First-principles data

Within r2SCAN meta-GGA, tetragonal ScPt2Cu (space group P4/mmm, No. 123) is found to have a net moment of 0.00 μB/atom.
In experiments on UAsTe (I4/mmm), the saturation moment per atom is 0.43 μB (magnetization). Within r2SCAN+rVV10, UAsTe (space group P4/nmm) is found to have a net moment of 0.84 μB/atom.
Within r2SCAN+rVV10, CoGaSb2 (space group P212121) is found to have a net moment of 0.00 μB/atom.
monoclinic Ag3F8 (space group P2_1/c, No. 14) was studied in r2SCAN meta-GGA, where its net moment equals 0.00 μB/atom.
YCo2Ga (space group R-3m) was studied in r2SCAN meta-GGA, where its net moment equals 0.80 μB/atom.
Within r2SCAN meta-GGA, Eu2MgIrO6 (space group P21/c) is found to have a net moment of 1.10 μB/atom.
trigonal Fe3Al2Si (space group P-3m1, No. 164) (+2% biaxial strain in the (0001) plane) was studied in r2SCAN+SOC (remark: doubtful), where its net moment equals 0.18 μB/atom.
cubic Pd3Cu12Si4 (space group I-43d, No. 220) was studied in r2SCAN meta-GGA, where its net moment equals 0.00 μB/atom.